Formula & Space group & Case & Method & Remark & Result & observed \\
\hline
Mg3NiPd12B2 & R3m, rhombohedral & double counting: fixed, bands: pbesol, kelvin: 600 & PBEsol+DMFT at 600 K with a fixed double counting, paramagnetic & - & paramagnet's gap by DMFT 0.0 eV; mass enhancement by DMFT 1.40; electronic heat capacity coefficient γ by DMFT, per formula unit 24.2 mJ/(mol K²); paramagnet's largest lasting local moment along one axis by DMFT 0.50 μB; largest instantaneous local moment along one axis by DMFT 1.05 μB & - \\
Zn3WO6 & P63/mcm & - & r²SCAN & - & density 7.31 g/cm³; energy above competing phases 328 meV/atom; cohesive energy 4.55 eV/atom & - \\
Zn4(P2S6)3 & C2/m, monoclinic & absolute temperature 300 K & r2SCAN+rVV10 & - & lattice thermal conductivity (a) 1.4 W/(m K); lattice thermal conductivity (b) 2.3 W/(m K); lattice thermal conductivity (c) 0.88 W/(m K) & - \\
Nb3Se4(10-10) [P63/m] on top of KLaTe2(10-14) [R-3m] & - & - & r2SCAN+rVV10 & this method failed a lab check: work of separation & work of separation 1.08 J/m² & - \\
ordered Hf0.25Zr0.75N & R-3m, rhombohedral & (01-18) surface & r²SCAN & - & surface energy 1.59 J/m2 & - \\
Ca4PdPt & C2/c & - & r²SCAN & - & interband ε2 (0.5 eV) 68; interband ε2 (0.75 eV) 53; interband ε2 (1 eV) 36; interband ε2 (1.25 eV) 25; interband ε2 (1.5 eV) 18; interband ε2 (2 eV) 8.4 & - \\
SrIrIn2 & Cmcm, orthorhombic & (001) surface, d_slab = 12.1 Å & r²SCAN & - & density of states within about 0.2 eV of the Fermi level 0.556 states/eV per atom & - \\
fergusonite LaNbO4 & - & P atom occupying an O lattice site (site 2 of 2), 1 in every 16 substituted & HSE06 & doubtful & calculated widest gap near the Fermi level 1.578 eV & undoped LaNbO4 (monoclinic fergusonite, C2/c): band gap 4.35 eV (powder, UV-vis diffuse reflectance) \\
Cs4CaNp3O12 & Im-3m, cubic & - & r2SCAN+U & - & net magnetic moment 0.00 μB/atom & - \\
FeRh4 & I4/m, tetragonal & - & LDA & not the ground state & density of states within about 0.4 eV of the Fermi level 1.378 states/eV per atom; spin polarisation near the Fermi level 4.91 %; largest spin moment on one atom 2.601 μB & - \\
MgSnN2 & Pna21, orthorhombic & - & r²SCAN & - & isochoric specific heat at 298 K 0.425 J/(g K) & - \\
antifluorite K2PtCl6 & - & S atom occupying a Cl lattice site, in equilibrium with the competing phases the host would decompose into & r2SCAN+rVV10 with HSE06 band edges & - & formation energy with Fermi level in mid gap 2.24 eV & - \\
Sc2GeS & R-3m & - & r²SCAN & - & elastic constant (C11) 139 GPa; elastic constant (C12) 54.7 GPa; elastic constant (C13) 57.3 GPa; elastic constant (C33) 153 GPa; elastic constant (C44) 71.7 GPa; elastic constant (C14) 14.9 GPa & - \\
MgZrPt2Sb2 & I-42d, tetragonal & absolute temperature 600 K & r²SCAN & - & lattice thermal conductivity 3.9 W/(m K); isotopically pure lattice thermal conductivity 3.9 W/(m K); lattice thermal conductivity in 100 nm grains 2.6 W/(m K); lattice thermal diffusivity 2.0 mm²/s; isochoric heat capacity 1.91 MJ/(m³ K); heat capacity weighted anharmonic linewidth percent of frequency 1.7 & - \\
Li10N3Cl & P-6m2, hexagonal & - & r²SCAN & - & energy above hull 17 meV/atom; cohesive energy 2.91 eV/atom; density 1.38 g/cm³ & - \\
NaSmSe2 & R-3m, rhombohedral & As atom occupying a Se lattice site & r2SCAN+rVV10 with HSE06 band edges & 4f levels left out & transition level above valence band (0/-1) 1.05 eV; transition level below conduction band (0/-1) 1.49 eV & - \\
LiFeP3O9 & P212121 & - & r2SCAN+U & - & nearest neighbours (P–O) 1.48 Å; nearest neighbours (Li–O) 2.01 Å; nearest neighbours (Fe–O) 2.06 Å & - \\
Zn12HfTi23O60 & Cm, monoclinic & - & r²SCAN & - & density 3.93 g/cm³; energy above competing phases 126 meV/atom; cohesive energy 5.95 eV/atom & - \\
Pt12PdIn3 & P4/mmm, tetragonal & Ge atom occupying an In lattice site (site 1 of 2), 1 in every 6 substituted & r2SCAN+D3(BJ) & doubtful: it includes the strain energy of another functional's geometry & substitution energy 0.88 eV & - \\
ordered Mg0.75Zn0.25O & Cm, monoclinic & positive charge carriers (holes) & r2SCAN+SOC & - & Seebeck coefficient at 300 K (doping 1e+18 per cm³) 732 μV/K; Seebeck coefficient at 300 K (doping 1e+19 per cm³) 534 μV/K; Seebeck coefficient at 300 K (doping 1e+20 per cm³) 339 μV/K; Seebeck coefficient at 300 K (doping 1e+21 per cm³) 155 μV/K & - \\
grossite (CaAl4O7) & - & (20-1) surface, Al-terminated, with 2 O beneath & r²SCAN & - & surface energy 1.23 J/m2 & - \\
NdRhO3(100) [Pnma]/ZnGeAs2(110) [I-42d] interface & - & - & r2SCAN+rVV10 with HSE06 band edges & 4f levels left out & valence offset (film less substrate) -1.08 eV; conduction offset (film less substrate) 0.166 eV & - \\
α-GaAsO4 & - & antisite Ga on the As sublattice & r2SCAN with HSE06 band edges & - & emission width at 300 K (hole capture at charge -2) 0.54 eV & - \\
La3Pd4Si4 & Immm, orthorhombic & - & r²SCAN & - & resistivity rise at 300 K 0.36 % per K; resistivity at 77 K 12 μΩ cm; resistivity of 8nm wire along best of three axes at 300 K 67 μΩ cm; current weighted mean free path at 300 K 3.0 nm; Drude lifetime at 300 K 5.8 fs; electronic thermal conductivity by Wiedemann Franz at 300 K 11 W/(m K) & - \\
K5TlF8 & I-4, tetragonal & - & r²SCAN & - & nearest neighbours (Tl–F) 2.26 Å; nearest neighbours (K–F) 2.57 Å & - \\
orthorhombic CoTe2 & Pnnm, orthorhombic & - & r2SCAN+rVV10 & - & volume 22.0 Å³/atom & volume 21.60 Å³/atom (diffraction) \\
Ag15ZnIn4 & P4/mmm, tetragonal & - & r²SCAN & - & mean Bader charge (Ag) -0.14 e; mean Bader charge (Zn) 0.32 e; mean Bader charge (In) 0.44 e & - \\
Y10PtAl3 & P63/mmc, hexagonal & - & r²SCAN & - & states at the Fermi level per eV per atom of its element (Y 4d) 0.79; states at the Fermi level per eV per atom of its element (Pt 5d) 0.10; states at the Fermi level per eV per atom of its element (Al 3p) 0.35 & - \\
VOF & Pmn21, orthorhombic & - & HSE06 & - & calculated band gap 2.07 eV & - \\
TiSn7O16 & Immm & Al on Ti's site & HSE06 & further charges may be stable & transition level above valence band (0/-1) 0.62 eV; transition level below conduction band (0/-1) 2.77 eV & - \\
C15 LuIr2 & - & - & MS2 & - & formation energy -0.76 eV/atom & - \\
LiInUBr6 & P-31c, trigonal & - & r2SCAN+U & - & mean Bader basin volume (Li) 4.1 Å³; mean Bader basin volume (In) 32.5 Å³; mean Bader basin volume (U) 20.4 Å³; mean Bader basin volume (Br) 41.7 Å³ & - \\